Computed values

Crystal, Symmetry, System, observed, Theory, Remark, Result
tolbachite (Cl2Cu), -, "isolated sheet, 3 ML", -, PBE+D3(BJ), -, cleavage energy 0.22 J/m²
Li3O5Re, "P-1, no. 2", -, -, r²SCAN, -, mean mass of the heavier carrier 5.47 mₑ; ratio of the heavier carrier's mean mass to the lighter one's 1.54
La2O4Zn, "Cmce, no. 64", -, -, r²SCAN, -, net magnetic moment 0.00 μB per atom
Au2Lu2Sn, "P42/mnm, no. 136", -, -, r²SCAN, -, volume 22.0 Å³ per atom
LiTl3Cl6, P21/c, -, -, r2SCAN+rVV10, -, formation energy -1.31 eV per atom
AlV2O4, I41/amd, -, -, r2SCAN+U, -, largest atomic moment 1.82 μB
BiIrF6, R-3, -, -, r²SCAN, -, volume 14.9 Å³ per atom
FInN2Zn2, "I-4m2, no. 119", -, -, r2SCAN+rVV10, -, density 6.00 g/cm³; energy above competing phases 19 meV/atom; cohesive energy 3.46 eV/atom
LiMoO2, "P-1, no. 2", -, -, r²SCAN, -, density 6.10 g/cm³; cohesive energy 5.33 eV/atom
InSe2Sn, "R3m, no. 160", -, -, vdW-DF-cx, -, formation energy -0.39 eV per atom
CsYPo2, R-3m, -, -, HSE06, -, calculated band gap 1.67 eV
AuY, "Pm-3m, no. 221", in the YCu lattice, -, r²SCAN, -, density of states within about 0.2 eV of the Fermi level 0.515 states/eV per atom; mean Fermi velocity 7.000 10⁵ m/s; shear modulus (Hill average) 41.97 GPa; Young's modulus (Hill average) 115.0 GPa; elastic constant C11 186.6 GPa; elastic constant C12 126.8 GPa
Hg2O4U, "P2/m, no. 10", -, -, HSE06, -, calculated band gap 2.55 eV
N-melilite (N4O3Si3Y2), -, "(100) face, 7.6 Å thick", -, PBE, -, surface ionization energy 4.35 eV
WPtGe2, Fm-3m, -, -, PET-MAD-S 1.6 (machine-learned potential), without LO-TO splitting, highest zone-center phonon frequency 193 cm⁻¹
Ti4O5, I4/m, -, -, r2SCAN+U, -, net magnetic moment 0.00 μB per atom
CuGa5Ti2O12, Pbam, -, -, HSE06, -, calculated band gap 2.14 eV
antifluorite Rb2S, Fm-3m, +1.2% biaxial strain in the (110) plane, unstrained Rb2S (Fm-3m): volume = 37.31 Å³/atom (diffraction), PET-OMat-S (machine-learned potential), -, volume 40.6 Å³ per atom
FeSSe, "P213, no. 198", -, -, r²SCAN, -, density 6.35 g/cm³; cohesive energy 3.75 eV/atom
Li2NbS6Ta, "R3, no. 146", -, -, HSE06@PBE, -, calculated band gap 1.75 eV
B2Cd2O5, "P-1, no. 2", -, -, PBE, -, formation energy -1.84 eV per atom
CuLaP2Ru, "P4/nmm, no. 129", treated as non-magnetic, -, r²SCAN, -, density 6.95 g/cm³; cohesive energy 5.19 eV/atom; states at Fermi level 0.37 per eV per atom
FeLiO2, "P-6m2, no. 187", -, -, r2SCAN with spin-orbit coupling in second variation, -, anisotropy constant K in r2SCAN 0.53 MJ/m³; anisotropy energy per magnetic atom in r2SCAN 0.132 meV; orbital moment of the most magnetic atom in r2SCAN 0.013 μB
beta-N2SZr2, -, under uniaxial strain of +1.5% in the [1-100] direction, -, LDA, -, static dielectric constant 21.8